Calculated properties

HSE06, on the structure from r2SCAN, of the electrons alone, at long wavelengths gives Ti2Ta3V3O16 (P-1) a refractive index of 2.329 and a birefringence of 0.131.
Experiment gives MgMoO4 (C2/m) a refractive index of 1.82 (powder, at 589 nm, least principal value, grain immersion in white light). r2SCAN, of the electrons alone, at long wavelengths predicts that beta-magnesium molybdate has a refractive index of 1.779 and a birefringence of 0.029.
hybrid DFT (HSE06) predicts that barium manganese trioxide (BaMnO3) (P6_3mc, no. 186) (geometry: r2SCAN) (remark: on the structure from r²SCAN, of the electrons alone, at long wavelengths) has a refractive index of 2.13 and a birefringence of 0.481.
HSE06, on the structure from r2SCAN+U, of the electrons alone, at long wavelengths gives Fe2WO6 (iron tungsten oxide) (Pbcn, no. 60) a refractive index of 2.356 and a birefringence of 0.144.